DFT results

Calculations on the thallium indium tantalum chloride Tl2InTaCl8 (P2/m) with r²SCAN+rVV10 yield an energy of formation of -1.35 eV/atom.
Calculations on CrTi3V2(PO4)6 (R3) with r²SCAN+U yield a calculated band gap of 0.81 eV.
Calculations on S on Se's site in Sr4Se3S (P4/mmm) (site 2g at 0 0 0.25, in the growth that favours it most) with r²SCAN+rVV10 with HSE06 band edges yield a formation energy with Fermi level in mid gap of 0.04 eV.
With r²SCAN+rVV10, we obtain for CuAl3P2Se2 (P-4m2) an electrons' distance to the next band at their edge of 0.65 eV, a holes' least distance to the next band, among the states near their edge of 0.00 eV, a hole mass in the lightest direction of 0.94 mₑ, a hole mass in the heaviest direction of 3.80 mₑ, a distance from the holes' edge to the other spin's of 0.00 eV and a holes' distance to the next band at their edge of 0.00 eV.
Calculations on Zr6RhN (P-1) with r²SCAN yield a reflectance (450 nm) of 52 %, a reflectance (550 nm) of 55 %, a reflectance (633 nm) of 56 % and a reflectance (650 nm) of 56 %.
Calculations on RbSn2Br5 (I4/mcm) with B3LYP yield a calculated least direct gap of 3.84 eV. In experiments on it, the optical gap is 3.2 eV (powder, optical spectroscopy).
With r²SCAN, we obtain for the gallium aluminum nitride Ga3AlN4 (Amm2) (uniaxial strain ε = +1.5% along [001]) a volume of 11.2 Å³/atom.
With PET-MAD-S 1.6 (machine-learned potential), we obtain for the potassium lanthanum bismuth selenide K2LaBiSe4 (P2/m) a bulk modulus of 33 GPa.
Calculations on intermetallic NbRhAl (P63/mmc) with r²SCAN yield a field gradient Vzz (Nb) of 5.25 ×10²¹ V/m², a field gradient's asymmetry (Nb) of 0.00, a quadrupole coupling size (Nb) of 40.6 MHz, a highest NQR line (Nb) of 6.77 MHz, a field gradient Vzz (Rh) of 2.75 ×10²¹ V/m² and a field gradient's asymmetry (Rh) of 0.00.
With r²SCAN+rVV10, we obtain for C3H10CdNO7P (Cc) an electrons per atom (filled shells, C 2p) of 2.6, a band centre from the valence band top (filled shells, C 2p) of -5.06 eV, an electrons per atom (filled shells, P 3p) of 1.3, a band centre from the valence band top (filled shells, P 3p) of -4.75 eV, an electrons per atom (filled shells, O 2p) of 5.0 and a band centre from the valence band top (filled shells, O 2p) of -2.65 eV.
With r²SCAN+rVV10, we obtain for single-layer WSSe (Se side down) supported on NiAl(110) a unrelaxed work of separation of 0.356 J/m², a spacing of 3.51 Å, a work function of the contact of 4.88 eV and a change of vacuum level on adding the sheet of 0.532 eV.
Calculations on Sc4PSe2S (P2/m) with r²SCAN yield a bulk modulus of 94 GPa.
With r²SCAN, we obtain for Ra4LaIr3O12 (C2/m) an energy above hull of 0.0 meV/atom, a cohesive energy of 5.41 eV/atom, a density of 9.50 g/cm³ and a formation energy with spin-orbit coupling of -2.160 eV/atom.
With HSE, we obtain for Rb2GeSi3O9 (P63/m) a calculated band gap of 6.27 eV.
With r²SCAN, we obtain for Li4Be3(PO4)3Br (P-43n) an electron Frohlich coupling of 1.94, an electron polaron binding of 181 meV, an electron polaron mass of 0.78 m_e, a hole Frohlich coupling of 8.35 and a mean longitudinal polar phonon of 91 meV.
With r²SCAN+rVV10, we obtain for N (R-3c) a hole mass (in the ab plane) of 14 m_e and a hole mass (along c) of 4.4 m_e.
With rVV10, we obtain for the tin mercury selenide SnHgSe2 (R3m) (remark: without LO-TO splitting) a top optical phonon of 181 cm-1.
With HSE, we obtain for the sodium gadolinium selenide NaGdSe2 (R-3m) (ε_biax = -0.8% in the (0001) plane) a lowest optical phonon at the zone centre (negative if imaginary) of 106.8 cm⁻¹.
Calculations on Ru(0001) on C(111) (diamond structure) with r²SCAN+rVV10 yield a spacing of 1.97 Å.
Calculations on ErAs/6H-SiC(000-1) with r²SCAN yield an interface energy of 2.52 J/m².
With r²SCAN, we obtain for intermetallic Sc3Ni4Ga2 (C2/m) a mean Bader charge (Sc) of 1.53 e, a mean Bader charge (Ni) of -0.99 e and a mean Bader charge (Ga) of -0.32 e.
Calculations on the silver nickel palladium fluoride Ag2NiPdF6 (P-1) with r²SCAN+U yield an elastic constant (C11) of 63.8 GPa, an elastic constant (C12) of 50.7 GPa, an elastic constant (C13) of 46.5 GPa, an elastic constant (C22) of 86.5 GPa, an elastic constant (C23) of 60.9 GPa and an elastic constant (C33) of 105 GPa.
With r²SCAN+U, we obtain for the yttrium chromium tin oxide YCrSnO6 (Cc) an elastic constant (C44) of 76.9 GPa, an elastic constant (C55) of 64.4 GPa, an elastic constant (C66) of 64.6 GPa, an elastic constant (C15) of 20.9 GPa, an elastic constant (C25) of -25.9 GPa and an elastic constant (C35) of -1.9 GPa.
With r²SCAN, we obtain for the titanium iridium silicide TiIrSi (P-62m) an interband ε2 (0.5 eV) of 46, an interband ε2 (0.75 eV) of 31, an interband ε2 (1 eV) of 26, an interband ε2 (1.25 eV) of 26, an interband ε2 (1.5 eV) of 26 and an interband ε2 (2 eV) of 24.